Sm
First ionization energy: 5.64 eV

Si
First ionization energy: 8.15 eV

Se
First ionization energy: 9.75 eV

Cu
First ionization energy: 7.73 eV